Calculated properties

Q: What does optB88-vdW give for YCuSi (space group P4/nmm) (at 6 GPa)?
A: The volume per atom is 17.5 Å^3/atom.
In experiments on YCuSi (P63/mmc) at ambient pressure, the volume is 18.49 Å³/atom (diffraction).

Q: What does r2SCAN+rVV10 give for MoTeSe (space group R3m) (at 600 K)?
A: The median speed of the phonons responsible for heat conduction along the hardest heat-flow direction is 1.1 km s⁻¹ and the τ_median of heat carriers along the axis of smallest κ is 54 ps.

Q: What does DFT (r2SCAN) give for a (011̄5)-oriented surface of Mn₂Co₄InSn (space group R3̄m)?
A: The surface formation energy is 1.78 J m⁻².

Q: What does DFT (r2SCAN) give for TaCr (space group Pm3̄m)?
A: The density of states N(E) averaged over approximately EF ± 0.2 eV is 1.002 states/eV per atom, the mean magnitude of the group velocity on the Fermi surface is 4.768 10⁵ m/s, the G_Hill is 55.32 GPa, the modulus of elasticity (Hill average) is 153.9 GPa, the C11 is 375.4 GPa and the C12 is 164.7 GPa.

Q: What does DFT (r2SCAN) give for NbCrPd₆ (space group P4/mmm)?
A: The average QTAIM charge of Nb is 1.55 e, the average QTAIM charge of Cr is 0.94 e and the average QTAIM charge of Pd is -0.42 e.

Task: estimate the DFT (r2SCAN) result for HfTaNb₄ (space group C2/m).
Answer: modulus of rigidity 27.8 GPa, Young's modulus 78.8 GPa, Poisson's ratio 0.42, calculated density 10.9 g/cm³, bulk modulus B 160 GPa and universal anisotropy index A^U 1.6

Q: What does DFT (r2SCAN) give for Ti₃O (space group P3̄1c)?
A: The Ti 3d orbital occupancy per atom is 2.8, the Ti 3d-band center vs. EF (occupied states) is -1.48 eV, the O 2p orbital occupancy per atom is 4.9 and the O 2p-band center vs. EF (occupied states) is -7.43 eV.

Q: What does DFT (r2SCAN) give for Sr₅ZnGa₄ (space group P4/mmm) (remark: metallic, and in good metals electrons carry most of the heat)?
A: The K/μ is 1.42, the compressional wave velocity is 3.76 km s⁻¹, the shear sound velocity is 2.26 km s⁻¹, the average speed of sound is 2.50 km s⁻¹, the Debye temperature θD is 242 K and the glass limit of κ_lat is 0.49 W/m·K.

Task: estimate the DFT (r2SCAN) result for MgPt₂Cu (space group I4/mmm).
Answer: unscreened intraband plasma energy 6.71 eV, smallest eigenvalue of the unscreened plasma frequency tensor 6.26 eV, lowest plasmon energy ħω_pl 17.54 eV, negative of the ratio of the real to the imaginary part of the permittivity at 633 nm 0.54, solar absorptance at zero transmittance 33 % and visible transmittance T_vis at a film thickness of 10 nm 30 %

Task: estimate the DFT (r2SCAN) result for Cs₅Sr (space group Cmmm).
Answer: volume per atom 105.2 Å^3/atom

Q: What does DFT (r2SCAN) give for MnCoGa2 (space group P4/mmm)?
A: The density of states at the Fermi energy is 0.29 per eV per atom.

Q: What does r2SCAN+rVV10 give for Mg₃GaBi₂ (space group C2/m)?
A: The EFG Vzz (Ga) is -6.95 ×10²¹ V/m², the EFG asymmetry (Ga) is 0.35, the absolute value of eQV_zz/h at the gallium nucleus is 28.7 MHz, the Ga NQR frequency ν_NQR (highest line) is 14.6 MHz, the EFG Vzz (Bi) is 10.3 ×10²¹ V/m² and the EFG asymmetry (Bi) is 0.90.